Simulation summary

Calculations on skutterudite CoSb₃ with DFT-HSE06 yield a calculated smallest direct gap of 0.79 eV, a calculated band-gap energy (incl. SOC) of 0.62 eV and a calculated lowest direct energy gap with spin–orbit effects of 0.75 eV. Measurements on it find a band gap of 0.23 eV (skutterudite) and a band gap of 0.03 eV (skutterudite, ultraviolet photoemission spectroscopy). Calculations on monoclinic Rb₂UO₂F₄ [C2/m] with DFT-r2SCAN yield a calculated smallest direct gap of 2.94 eV and a calculated band-gap energy (incl. SOC) of 2.61 eV. Calculations on monoclinic Cu(HSO₄)₂ [P2₁/c] with DFT-HSE06 yield a calculated smallest direct gap of 4.23 eV. Calculations on cubic TiRuOsGe [F-43m] with DFT-HSE06 yield a calculated smallest direct gap of 1.27 eV, a calculated band-gap energy (incl. SOC) of 0.65 eV and a calculated lowest direct energy gap with spin–orbit effects of 1.23 eV. With DFT-HSE06, we obtain for tetragonal Zr₃GeO₈ [I-42m] a calculated smallest direct gap of 5.97 eV, a calculated density of 6.03 g/cm³ and a formation energy ΔEcp relative to the most competing phases of 6 meV/atom. With DFT-HSE06, we obtain for trigonal TlCrRuO₆ [P312] a calculated smallest direct gap of 1.97 eV. With DFT-HSE06, we obtain for orthorhombic KBeCrS₃ [Cmcm] a calculated smallest direct gap of 2.42 eV. Calculations on monoclinic MnSn₂O₂Br₂ [C2/m] with DFT-HSE06 yield a calculated smallest direct gap of 2.93 eV and a calculated band-gap energy (incl. SOC) of 2.74 eV. Calculations on tetragonal Rb₄TlCl₅ [I4/m] with DFT-HSE06 yield a calculated smallest direct gap of 5.10 eV, a calculated band-gap energy (incl. SOC) of 4.62 eV and a calculated lowest direct energy gap with spin–orbit effects of 4.62 eV. Calculations on monoclinic RbCr₅S₈ [C2/m] with DFT-HSE06 yield a calculated smallest direct gap of 2.04 eV. Calculations on cubic Ag2O [Pn-3m] with DFT-HSE06 yield a calculated smallest direct gap of 1.14 eV and a calculated band-gap energy (incl. SOC) of 0.99 eV. Experimentally, it has a band gap of 1.2 eV and a band gap of 1.4 eV. With DFT-HSE06, we obtain for orthorhombic LiLa₄AuO₈ [Cmmm] a calculated smallest direct gap of 3.37 eV, a calculated band-gap energy (incl. SOC) of 3.40 eV and a calculated lowest direct energy gap with spin–orbit effects of 3.40 eV. With DFT-HSE06, we obtain for monoclinic Sr₂AgBr₅ [C2/c] a calculated smallest direct gap of 3.60 eV and a calculated band-gap energy (incl. SOC) of 3.56 eV. Calculations on orthorhombic TlIn₂GaSe₄ [I222] with DFT-HSE06 yield a calculated smallest direct gap of 0.58 eV. Calculations on gamma-CuI [F-43m] with HSE06+D3 yield a calculated smallest direct gap of 2.74 eV, a calculated band-gap energy (incl. SOC) of 2.51 eV, a calculated density of 5.96 g/cm³ and a formation energy ΔEcp relative to the most competing phases of -55 meV/atom. Measurements on CuI (F-43m) find a band gap of 2.95 eV (sphalerite, 298 K, direct), a band gap of 3.12 eV and a density of 5.63 g/cm³ (marshite). With DFT-HSE06, we obtain for triclinic Pd(O₂)Cl₂ [P-1] a calculated smallest direct gap of 2.89 eV.